Calculated properties

compound & space group & case & experiment & method & remark & result \\
\hline
CoH$_8$Li$_2$Pr & #164 & - & - & hybrid DFT (HSE06) & 4f levels left out & calculated smallest direct band-gap energy E$_g$,dir 2.85 eV \\
Pd$_2$Se$_3$Tl & #164 & - & - & GW (G0W0 from HSE06) & - & calculated smallest direct band-gap energy E$_g$,dir 0.88 eV; spectral weight of the quasiparticle peak at the VBM 0.76; Z$_{CBM}$ 0.76; calculated E$_g$ (with SOC) 0.72 eV; calculated spin-orbit-corrected direct band-gap energy 0.82 eV \\
BrH$_6$KN$_2$ & #15 & - & - & hybrid DFT (HSE06) & - & calculated smallest direct band-gap energy E$_g$,dir 5.36 eV; calculated E$_g$ (with SOC) 5.27 eV \\
Li3Ti3VO8 & C2/m & - & - & hybrid DFT (HSE06) & - & calculated smallest direct band-gap energy E$_g$,dir 1.30 eV \\
O$_9$Te$_4$ & #148 & - & - & hybrid DFT (HSE06) & - & calculated smallest direct band-gap energy E$_g$,dir 3.77 eV; calculated E$_g$ (with SOC) 3.56 eV; calculated spin-orbit-corrected direct band-gap energy 3.73 eV \\
Pb$_3$S$_{12}$Sn$_3$Y$_2$ & #26 & - & - & hybrid DFT (HSE06) & - & calculated smallest direct band-gap energy E$_g$,dir 1.42 eV; calculated E$_g$ (with SOC) 1.35 eV; calculated spin-orbit-corrected direct band-gap energy 1.38 eV \\
GaO$_6$Sr$_2$Ta & #87 & - & - & DFT (r2SCAN) & - & calculated smallest direct band-gap energy E$_g$,dir 4.61 eV \\
murdochite-type Mg$_6$MnO$_8$ & - & - & - & hybrid DFT (HSE06) & - & calculated smallest direct band-gap energy E$_g$,dir 4.66 eV \\
C$_2$H$_7$CeO$_8$S & #2 & - & - & hybrid DFT (HSE06) & - & calculated smallest direct band-gap energy E$_g$,dir 4.53 eV \\
Nd$_2$(HPO$_3$)$_3$·H$_2$O & #14 & - & - & hybrid DFT (HSE06) & 4f levels left out & calculated smallest direct band-gap energy E$_g$,dir 7.50 eV \\
BBaNO & #14 & - & - & hybrid DFT (HSE06) & - & calculated smallest direct band-gap energy E$_g$,dir 4.07 eV; calculated E$_g$ (with SOC) 4.07 eV \\
B$_2$BaCrO$_6$ & #2 & - & - & hybrid DFT (HSE06) & - & calculated smallest direct band-gap energy E$_g$,dir 1.90 eV \\
HfO$_2$ & #12 & - & HfO2 (monoclinic, P21/c): smallest direct gap 5.61 eV (powder, 300 K, diffuse reflectance); HfO2 (phase not stated): band gap 6.0 eV (gate dielectric) & hybrid DFT (HSE06) & - & calculated smallest direct band-gap energy E$_g$,dir 6.90 eV; calculated E$_g$ (with SOC) 6.58 eV; calculated spin-orbit-corrected direct band-gap energy 6.89 eV \\
Cu$_2$IrNa$_3$O$_6$ & #12 & - & - & r²SCAN+U & - & calculated smallest direct band-gap energy E$_g$,dir 0.43 eV \\
Mn3Se2S2 & P-1 & - & - & hybrid DFT (HSE06) & - & calculated smallest direct band-gap energy E$_g$,dir 0.45 eV \\
Ba4NiOs2O12 & R-3m & - & - & hybrid DFT (HSE06) & - & calculated smallest direct band-gap energy E$_g$,dir 0.78 eV \\
TlSrCrF6 & Imma & - & - & r²SCAN+U & - & calculated smallest direct band-gap energy E$_g$,dir 2.96 eV; calculated E$_g$ (with SOC) 2.86 eV \\
C$_3$H$_7$N$_{11}$O$_2$ & #9 & - & - & hybrid DFT (HSE06) & - & calculated smallest direct band-gap energy E$_g$,dir 2.35 eV; calculated E$_g$ (with SOC) 2.25 eV \\
MnS$_6$Sb$_4$Se & #12 & - & - & hybrid DFT (HSE06) & - & calculated smallest direct band-gap energy E$_g$,dir 1.01 eV; calculated E$_g$ (with SOC) 0.88 eV \\
zinc-blende BeSe & F-43m & on the r2SCAN structure & smallest direct gap 5.5 eV (zincblende, direct gap at zone centre) & B3LYP & - & calculated smallest direct band-gap energy E$_g$,dir 5.88 eV \\
NaO$_3$RbSn & #15 & - & - & hybrid DFT (HSE06) & - & calculated smallest direct band-gap energy E$_g$,dir 3.76 eV; calculated E$_g$ (with SOC) 3.75 eV; calculated spin-orbit-corrected direct band-gap energy 3.75 eV \\
MnHf3Mo8O32 & R-3m & - & - & r²SCAN+U & - & calculated smallest direct band-gap energy E$_g$,dir 2.60 eV \\
F$_2$Na$_5$PS$_4$ & #38 & - & - & hybrid DFT (HSE06) & - & calculated smallest direct band-gap energy E$_g$,dir 3.74 eV \\
AuClCsI$_2$ & #139 & - & - & r²SCAN+rVV10 & - & calculated smallest direct band-gap energy E$_g$,dir 0.58 eV; calculated E$_g$ (with SOC) 0.48 eV \\
ordered Ge$_{0.125}$Si$_{0.875}$ & #217 & - & - & hybrid DFT (HSE06) & - & calculated smallest direct band-gap energy E$_g$,dir 1.24 eV \\
Ag$_2$I$_3$O$_{11}$V & #61 & - & - & BLYP & - & calculated smallest direct band-gap energy E$_g$,dir 1.13 eV \\
C8H24Cu5N34 & P-1 & - & - & r²SCAN+rVV10 & - & calculated smallest direct band-gap energy E$_g$,dir 0.94 eV \\
Ba5SiO4Br6 & C2/c & - & - & hybrid DFT (HSE06) & - & calculated smallest direct band-gap energy E$_g$,dir 5.79 eV; calculated E$_g$ (with SOC) 5.75 eV \\
Bi1 Ce2 Rb3 Se6 & C2/m & - & - & hybrid DFT (HSE06) & - & calculated smallest direct band-gap energy E$_g$,dir 3.54 eV \\
cubic double perovskite MgO$_6$Pb$_2$W & - & - & - & hybrid DFT (HSE06) & - & calculated smallest direct band-gap energy E$_g$,dir 3.83 eV \\
rhombohedral BiI$_3$ & - & lattice parameters and atomic positions from r2SCAN+rVV10 & smallest direct gap 1.96 eV (single crystal, spectroscopic ellipsometry) & G0W0 from r²SCAN & - & calculated smallest direct band-gap energy E$_g$,dir 3.57 eV \\
B$_2$Ba$_2$FeO$_6$ & #2 & - & - & hybrid DFT (HSE06) & - & calculated smallest direct band-gap energy E$_g$,dir 4.18 eV \\